Simulation summary

r²SCAN predicts that hexagonal Pa<sub>2</sub>V in P6/mmm, hexagonal has a ρ<sub>calc</sub> of 14.22 g/cm3, an energy above the convex hull of competing phases of 112 meV atom⁻¹, an atomization energy per atom of 5.70 eV/atom and a Fermi-level density of states of 1.04 per eV per atom.
RPBE+D3 predicts that tetragonal Ga<sub>2</sub>AlAs<sub>3</sub> in I-4m2, tetragonal has a calculated lowest direct bandgap of 1.038 eV.
rSCAN gives GaBPSb in P3m1 a hole effective mass (harmonic mean over directions) of 0.234 m_0.
r2SCAN+D3(BJ) gives tetragonal calcium acetylide (pressure: 10 GPa) a volume of 13.8 A^3/atom. In the lab, CaC2 (P-1) at ambient pressure shows a volume of 16.32 Å³/atom (diffraction).
GGA-PBEsol predicts that RuNi in R-3m has a volume of 12.0 A^3/atom.
r2SCAN+rVV10 predicts that LaThTe2Cl3 in Cmcm has an energy above the convex hull of competing phases of 21 meV atom⁻¹.
r2SCAN+rVV10 predicts that rhombohedral Ni<sub>2</sub>SbTe<sub>2</sub> in R-3m, rhombohedral has a heat of formation of -0.10 eV/atom.
GGA-PBE gives rhombohedral titanium(III) chloride in R32, rhombohedral a volume of 25.0 A^3/atom. Experimentally, TiCl3 (R-3) has a volume of 24.04 Å³/atom (diffraction).
r2SCAN+D3(BJ) predicts that a two-dimensional crystal of orthorhombic W<sub>2</sub>S<sub>3</sub>Te in Pmc2<sub>1</sub>, orthorhombic (layer count 1) has a cleaving energy of 0.46 J/m2.
GGA-PBEsol gives rock-salt barium sulphide (-1% isotropic strain within the (001) plane) (remark: doubtful) an effective mass of electrons of 0.41 m_0.
GW (G0W0 from PBE) predicts that InGa4AlN6 in P3m1 has a calculated bandgap of 2.02 eV.
GGA-PBEsol predicts that hexagonal ZrBe<sub>2</sub> in P6<sub>3</sub>/mmc, hexagonal has a heat of formation of -0.16 eV/atom.